First-principles data

formula & space group & system & method & remark & result & experimental value \\
\hline
PtNiCu2 & I4/mmm & - & DFT (r2SCAN) & - & phonon-limited basal-plane resistivity at 300 K 5.833 uOhm cm; phonon-limited resistivity along the c axis at 300 K 6.806 uOhm cm; EPC constant λ 0.216; electron mean free path λ (300 K) 13.92 nm & - \\
Ca2SnO4 & Pbam & (110) surface & band alignment in G0W0 (on r2SCAN's bands) & - & surface G0W0 ionization potential 6.07 eV; surface electron affinity χ at the G_0W_0 level 0.86 eV & - \\
Mg3Nb2O8 & C2/m & -3% strain applied along the [001] axis & MACE-MPA-0 (machine-learned potential) & - & lowest optical phonon frequency at Γ (imaginary shown as negative) 112.7 cm^-1 & - \\
Zr3Au4Zn2 & C2/m & - & DFT (r2SCAN) & - & net spin moment 0.0 μ_B/atom & - \\
LaAlBi2 & P6/mmm & - & DFT (r2SCAN) & - & formation energy from the elements -0.6 eV atom⁻¹ & - \\
CuBe8Sn4Si3P16 & I-4 & - & DFT (r2SCAN) & - & net spin moment 0.0 μ_B/atom & - \\
film of NdSb(100) (Fm-3m) on MgTe2(100) (Pa-3) & - & - & r2SCAN+rVV10 & - & shortest nearest-neighbour distance across the interface 2.91 Å; interface dipole -0.301 eV & - \\
La4Ir & Cmce & - & DFT (r2SCAN) & - & plasma energy ħω_p 2.42 eV; rms electron group velocity at EF 2.88 ×10⁵ m/s; product of electrical resistivity ρ and carrier mean free path λ 26.2 ×10⁻¹⁶ Ω m²; smallest principal plasma frequency 2.13 eV; highest plasma frequency ωp in any direction 2.59 eV; ρλ along the most favorable axis 23.6 ×10⁻¹⁶ Ω m² & - \\
AgZr4Se8 & R-3m & - & r2SCAN+rVV10 & - & density of states at the Fermi energy 0.38 per eV per atom & - \\
filled skutterudite UFe4P12 & - & (110)-oriented surface, 2 P termination above Fe2P2 and, on the other side, P termination above 2 P & DFT (r2SCAN) & - & mean specific surface energy 1.80 J m-2; average isotropic surface stress (positive = tensile) -0.1 N/m & - \\
Tl2ZrW3O12 & C2 & - & DFT (r2SCAN) & - & first-neighbor distance r(W–O) 1.77 Å; first-neighbor distance r(Zr–O) 2.05 Å; first-neighbor distance r(Tl–O) 2.66 Å & - \\
TlCuPaTe4 & P21/m & - & r2SCAN+rVV10 & - & Tl 6s PDOS at EF (states/eV/Tl atom) 0.001; Tl 6p PDOS at EF (states/eV/Tl atom) 0.013; Cu 3d PDOS at EF (states/eV/Cu atom) 0.036; Pa 6d PDOS at EF (states/eV/Pa atom) 0.048; Pa 5f PDOS at EF (states/eV/Pa atom) 0.84; Te 5s PDOS at EF (states/eV/Te atom) 0.004 & - \\
ZrZn11Ga & C2/m & - & DFT (r2SCAN) & - & density of states at the Fermi energy 0.24 per eV per atom & - \\
BiCoRuO6 & P312 & - & r2SCAN+U & - & unscreened Drude ħω_p 1.63 eV; lowest-energy plasmon 10.25 eV; αs (opaque sample) 67 %; visible transmittance T_vis at a film thickness of 10 nm 59 %; hyperbolic bandwidth 0.00 eV; ⟨ε2^inter⟩ (800–2500 nm) 12 & - \\
perovskite strontium ferrate(IV) & - & - & rVV10+U & - & net spin moment 0.8 μ_B/atom & saturation moment per atom 0.7 μB (in a saturating field, 4 K, pulsed-field magnetization along [111]) \\
C16H16CuN2O10 & P-1 & - & r2SCAN+rVV10 & - & magnetization 0.028 T & - \\
TaNi13Pd2Al4 & P4/m & neutral vacancy on the Al sublattice & DFT (r2SCAN) & - & net magnetic moment of the vacancy supercell relative to the pristine supercell 2.16 μ_B & - \\
Sc11Cu4In9 & Cmmm & - & DFT (r2SCAN) & - & density ρ 6.02 g/cm^3; energy above the convex hull of competing phases 6 meV per atom; atomization energy per atom 3.89 eV atom⁻¹; density of states at the Fermi energy 0.55 per eV per atom & - \\
FeNi3 & P63/mmc & (10-10) surface, ending in FeNi over 2 Ni & DFT (r2SCAN) & - & workfunction 4.6 eV & - \\
YScSi2 & Amm2 & - & DFT (r2SCAN) & metallic, and in good metals electrons carry most of the heat & ratio of bulk to shear moduli (K/G) 1.40; longitudinal wave velocity 6.98 km/s; shear-wave speed cs 4.22 km/s; average speed of sound 4.67 km/s; θD 512 K; minimum lattice contribution to the thermal conductivity 1.2 W/mK & - \\
LaEr3S6 & P21/m & - & DFT (r2SCAN) & - & La 5d PDOS per atom integrated over occupied states 1.7; La 4f PDOS per atom integrated over occupied states 0.2; normalized first moment of the occupied La 4f projected density of states about the VBM -1.70 eV; Er 5d PDOS per atom integrated over occupied states 1.8; S 3p PDOS per atom integrated over occupied states 4.7; normalized first moment of the occupied S 3p projected density of states about the VBM -2.20 eV & - \\
Ta10TeSe3 & P4mm & - & r2SCAN+rVV10 & - & Re εr at 633 nm wavelength 1.9; imaginary dielectric function ε2(633 nm) 20 & - \\
Rb2PdH6 & Fm-3m & - & hybrid DFT (HSE06) & - & computed E_gap 4.5 eV & - \\
Na2YNpSe4 & P2/m & - & r2SCAN+rVV10 & - & cell volume per atom 26 Å3/atom & - \\
MgHg2Te3 & Cc & - & r2SCAN+rVV10 & - & principal EFG component Vzz at the Mg site -0.126 ×10²¹ V/m²; asymmetry parameter of the electric field gradient at Mg 0.60; magnitude of CQ(Mg) 0.607 MHz; highest-frequency Mg NQR line 0.171 MHz & - \\
Mg5MnI12 & C2/m & - & r2SCAN+U+rVV10 & - & first-neighbor distance r(Mg–I) 2.92 Å; first-neighbor distance r(Mn–I) 2.92 Å & - \\
ZrPdAs & Pmmn & - & DFT (r2SCAN) & - & R at λ = 450 nm 45 %; R at λ = 550 nm 47 %; R at λ = 633 nm 48 %; R at λ = 650 nm 48 % & - \\
LiSc2NbN4 & Fmm2 & - & DFT (r2SCAN) & - & energy above the ground-state hull 2 meV per atom; atomization energy per atom 6.06 eV atom⁻¹; density ρ 4.67 g/cm^3 & - \\
La3Ag4Si2 & C2/m & (31-3)-oriented surface, La3Ag4Si2 termination above La3Ag4Si2 & DFT (r2SCAN) & - & workfunction 3.4 eV & - \\
SrCuO2(O2) & P-1 & - & DFT (r2SCAN) & - & energy separation to the next valence band of the same spin 0.07 eV & - \\
amorphous Ge29Sb12Se37S22 & - & - & r2SCAN+rVV10 & a learned potential made the glass & specific heat capacity in the harmonic approximation at 500 K 0.338 kJ/(kg K); specific heat capacity in the harmonic approximation at 600 K 0.341 kJ/(kg K) & - \\
Ti5WMn6 & Cmmm & - & DFT (r2SCAN) & - & magnetization 0.22 T; spin polarization at EF -75 % & - \\